Computed values

La₄CO₃ [Cmmm, no. 65] by r2SCAN+rVV10 => shear modulus 66 GPa, Young's modulus 169 GPa
Hf2NiPt [Amm2] by r²SCAN => volume 17.4 Å³/atom
ReTe₂ [P-1, no. 2] by r2SCAN+rVV10 => energy above hull 60 meV/atom, cohesive energy 4.44 eV/atom, density 9.40 g/cm³, formation energy with spin-orbit coupling -0.071 eV/atom [observed: ReTe2 (orthorhombic, Pbca): density = 9.712 g/cm³ (X-ray density)]
CsCoAmSe3 [Cmcm] by r2SCAN+rVV10 => nearest neighbours (Co–Se) 2.41 Å, nearest neighbours (Am–Se) 2.87 Å, nearest neighbours (Cs–Se) 3.56 Å
NdMgPt [P-62m, no. 189] by r²SCAN => unscreened plasma energy of free electrons 3.45 eV, least unscreened plasma energy over polarisations 2.94 eV, lowest plasmon 12.28 eV, plasmonic quality −ε1/ε2 at 633 nm 0.19, sunlight absorbed by an opaque piece 39 %, daylight through a 10 nm film 27 %
La₂GeS(100) surface [I4₁/amd, no. 141], terminated by La₂GeS over La₂GeS by r2SCAN+rVV10 => surface energy 0.81 J/m2
Ho₂Au₅F₂₁ [P-1, no. 2] by r²SCAN => nearest neighbours (Au–F) 1.90 Å, nearest neighbours (Ho–F) 2.13 Å
I4₁/amd ScVO₄(101)/P-4m2 InGaP₂(112) [zincblende (110)] by r2SCAN+rVV10 with HSE06 band edges => valence offset (film less substrate) -3.08 eV, conduction offset (film less substrate) -0.72 eV
Ni₃Rh₃Ga₂ [Pmmm, no. 47] by r²SCAN => plasma frequency 2.06 eV, rms Fermi velocity 1.69 ×10⁵ m/s, resistivity times mean free path 23.8 ×10⁻¹⁶ Ω m², lowest plasma frequency 1.51 eV, highest plasma frequency 2.38 eV, resistivity times mean free path along best axis 19.0 ×10⁻¹⁶ Ω m²
BaN [C2/m, no. 12] by r2SCAN+rVV10 => largest spin moment within a sphere 0.23 μB
Zr2AuC [P21/m] by HSE06 => density of states within about 0.4 eV of the Fermi level 0.439 states/eV per atom
Cu₃O₂Cl₂ [P-1, no. 2] by r2SCAN+rVV10 => distance to the next valence band of its spin 0.18 eV
ordered In₀.₅Al₀.₅P [P-4m2, no. 115] by r2SCANh => computed smallest direct gap 2.252 eV [observed: In0.5Al0.5P (zincblende random alloy, F-43m): smallest direct gap = 2.6 eV (film, low-temperature optical absorption)]
La2NiPt3Al4 [P-4m2] by r²SCAN => absorption of a small sphere in water (400 to 700 nm) 24 μm²/μm³, absorption of a small sphere in water (700 to 1350 nm) 6.1 μm²/μm³
ordered LaP₀.₅As₀.₅ [P4/mmm, no. 123] by HSE06 (remark: doubtful: the gap is so narrow that the bands may be crossed or inverted) => computed band gap 0.04 eV
ScIn₂Se₄ [R-3m, no. 166] by r2SCAN+rVV10 (remark: metallic, and in good metals electrons carry most of the heat) => bulk over shear modulus 4.44, longitudinal sound speed 3.00 km/s, transverse sound speed 1.25 km/s, mean sound speed 1.41 km/s, Debye temperature 139 K, minimum lattice thermal conductivity 0.34 W/(m K)